First-principles data

compound	space group	system	theory	result	experiment
trigonal Ga2AlN3	P3m1, no. 156	-1% biaxial strain in the (0001) plane	DFT-PBEsol	E_strain 3.337 meV per atom; average in-plane stress (σxx + σyy)/2 (tensile > 0) -4.753 GPa	-
rhombohedral NaCa2N	R-3m, no. 166	-	DFT-r2SCAN	volume 27 Å3/atom	-
tetragonal PbPtBr6	I-4, no. 82	-	r2SCAN+rVV10	D_calc 6.12 g/cm³; energy above the convex hull of competing phases 57 meV per atom; E_coh 2.84 eV/atom	-
monoclinic Ca2AlSbO6	P21/c, no. 14	-	DFT-r2SCAN	enthalpy of formation -2.8 eV/atom	-
hexagonal CuPt	P-6m2, no. 187	-	DFT-r2SCAN	lowest optical-branch frequency at the BZ center (negative for an imaginary mode) 95.14 1/cm; ρab (phonon-limited, 300 K) 3.537 μΩ-cm; phonon contribution to the c-axis resistivity at room temperature 7.530 μΩ-cm; λe-ph 0.190; mean free path of electrons at room temperature 19.98 nm	-
cubic ordered Na1.25Li0.75Te	P-43m, no. 215	-	DFT-PBEsol	K0 22 GPa	-
ScFe6Sn6	P6/mmm	-	DFT-r2SCAN	maximum local moment m_max 2.70 Bohr magnetons; μ0M 0.00 T; Fermi-level spin polarization magnitude 0.0 %; magnetic energy difference ΔE = E_other − EFM (lowest-energy other order) -11 meV per magnetic atom	-
monoclinic CsClO4·H2O	P21, no. 4	-	DFT-HSE06	theoretical minimum vertical gap between the valence and conduction bands 7.59 eV	-
rhombohedral Li2MnTeO6	R3, no. 146	-	r2SCAN+U	theoretical minimum vertical gap between the valence and conduction bands 3.04 eV	-
rhombohedral GaSeBr	R3m, no. 160	-	HSE06+D3	theoretical E_gap 2.7 eV	-
vacancy-ordered double perovskite rubidium hexabromoplatinate	-	-	r2SCAN+rVV10	enthalpy of formation -1.2 eV/atom	-
Hf3Zr2NiSn3	P63/mcm	-	DFT-r2SCAN	volume 21 Å3/atom	-
Cr3Si-type V3Pt	-	-	DFT-PBEsol	DOS within ~0.2 eV of EF 1.421 states/eV per atom; G_Hill 106.6 GPa; polycrystalline Young's modulus (Hill) 278.7 GPa; C11 432.8 GPa; C12 145.5 GPa; C44 87.12 GPa	-
monoclinic Y5Mo2O12	C2/m, no. 12	-	DFT-r2SCAN	volume 13 Å3/atom	volume 13.10 Å³/atom (diffraction)
orthorhombic BaCuInS3	Cmcm, no. 63	-	an independent-particle absorption spectrum (r2SCAN, shifted to HSE06's gap)	high-frequency dielectric constant ε∞ in the independent-particle approximation 6.75; independent-particle birefringence Δn in the long-wavelength limit 0.069; independent-particle refractive index in the long-wavelength limit 2.60; variation of the optical absorption onset with polarisation 0.12 eV; theoretical energy of the absorption threshold above the fundamental gap 0.14 eV	-
tetragonal LaRu2B2	I4/mmm, no. 139	-	DFT-r2SCAN	enthalpy of formation -0.5 eV/atom	-